Simulation summary

Compound & Symmetry & Case & Method & Remark & Result & experimental value \\
\hline
Sr3Pt2Sn4 & C2/m & - & DFT (r2SCAN) & - & mean Bader basin volume (Sr) 20.4 Å³; mean Bader basin volume (Pt) 30.9 Å³; mean Bader basin volume (Sn) 31.8 Å³ & - \\
orthorhombic BaHgSnS4 & #40 & neutral Hg vacancy (VHg), calculated in a cell of 28 atoms & r²SCAN+D3(BJ)-ATM & doubtful: the moment doesn't fit the electron count, so bands are partly filled on this k-mesh & calculated widest gap near the Fermi level 1.872 eV; calculated gap between filled and empty levels 0.000 eV & undoped BaHgSnS4 (Ama2): band gap 2.77 eV (powder) \\
Fe2CoSnC & Cmmm & - & r²SCAN + spin-orbit coupling & - & orbital moments (spins along b, Fe) 0.047 μB & - \\
tetragonal Ir2VIn & #123 & - & DFT (r2SCAN) & - & sizes of spin moments (with spin-orbit coupling, V) 0.73 μB & - \\